Simulation summary

CaPb2Te3 in R-3c | r²SCAN+rVV10 | computed bandgap: 0.89 eV
SrS2 in I4/mcm | HSE06+D3 | computed bandgap: 2.34 eV; vs experiment: SrS2 (C2/c): band gap = 2.47 eV (nanostructure, diffuse reflectance)
Ba2GaSbO6 in Fm-3m | HSE06 | computed bandgap: 2.14 eV
wurtzite zinc monosulfide | AM05 | computed bandgap: 2.20 eV; vs experiment: band gap = 3.91 eV (2H, 2 K, gap at Gamma)
Rb<sub>2</sub>CdCr<sub>2</sub>O<sub>8</sub>·2H<sub>2</sub>O in P-1 | r²SCAN+rVV10 | computed bandgap: 2.98 eV
KPtAs in P2<sub>1</sub>/c | HSE06 | computed bandgap: 0.00 eV
CsLu<sub>2</sub>F<sub>7</sub> in Cmmm | HSE06 | computed bandgap: 8.81 eV
Bi<sub>2</sub>OSeCl<sub>2</sub> in P-4m2, at the lattice parameters of Bi<sub>2</sub>OSCl<sub>2</sub> | PBE0@PBE | computed bandgap: 2.50 eV
delta-HAlO<sub>2</sub> in Pmn2<sub>1</sub>, under biaxial strain of +3% in the (001) plane | HSE06 | computed bandgap: 7.28 eV
rock-salt AgBr in Fm-3m, at 6 GPa | GW (G₀W₀@PBE) | computed bandgap: 1.71 eV; vs experiment: AgBr (Fm-3m) at ambient pressure: band gap = 2.68 eV (4.2 K, analysis of the indirect optical absorption edge)
Cu<sub>3</sub>I<sub>2</sub>Cl in Cc | HSE06+D3 | computed bandgap: 2.56 eV
Cs<sub>2</sub>HgTe in Fm-3m | PBE | computed bandgap: 1.80 eV
HoCuPF in P4/nmm | HSE06 (remark: 4f levels left out) | computed bandgap: 0.00 eV
dialuminum triselenide in Cmc2<sub>1</sub> | HSEsol | computed bandgap: 2.91 eV; vs experiment: Al2Se3 (wurtzite, P63mc): band gap = 3.1 eV (298 K)
BaWS<sub>4</sub> in I-4 | DD-r²SCANH with spin-orbit coupling | computed bandgap: 2.76 eV
zinc-blende BeS in F-43m | GW (G₀W₀@PBE) | computed bandgap: 4.31 eV; vs experiment: band gap = 5.5 eV
L12 Fe<sub>3</sub>Ni in Pm-3m, (111) facet, 8.0 Å thick film | WC | computed bandgap: 0.00 eV
TaNbMo in I4mm | PBE | computed bandgap: 0.00 eV
AlB<sub>2</sub>N<sub>3</sub> in I-4m2 | LDA | computed bandgap: 3.06 eV
orthorhombic Ca2Si in Pnma | HSE06 with spin-orbit coupling | computed bandgap: 0.71 eV; vs experiment: band gap = 0.9 eV (298 K)
KNaTeO3 in R3 | HSE06 | computed bandgap: 5.19 eV
LiLuTe<sub>2</sub> in P-3m1 | DD-r²SCANH with spin-orbit coupling | computed bandgap: 1.58 eV
antifluorite dipotassium selenide, at the lattice parameters of K<sub>2</sub>S | GW (G₀W₀@PBE) | computed bandgap: 3.99 eV
CaMgCdBr<sub>6</sub> in P312 | HSE06 | computed bandgap: 4.61 eV
WMo<sub>2</sub>Se<sub>4</sub>S<sub>2</sub> in P3m1 | HSE06 | computed bandgap: 1.07 eV
SrCd(SeCN)<sub>4</sub> in P-1 | HSE06 | computed bandgap: 4.00 eV
K<sub>2</sub>AgSb in Cmcm | HSE06 | computed bandgap: 1.69 eV
Y<sub>3</sub>N<sub>2</sub>Br<sub>3</sub> in C2/m | HSE06 | computed bandgap: 3.04 eV
Rb2AuAs in Cmcm | DD-r²SCANH with spin-orbit coupling | computed bandgap: 1.89 eV
CaZr(BO3)2 in R-3 | HSE06 | computed bandgap: 6.29 eV
Ca<sub>2</sub>BeSc<sub>2</sub>N<sub>4</sub> in I4/mmm | HSE06 | computed bandgap: 1.34 eV
caesium auride in Pm-3m, 3 GPa | PBE0 | computed bandgap: 1.54 eV; vs experiment: CsAu (Pm-3m) at ambient pressure: optical gap = 2.6 eV (optical absorption)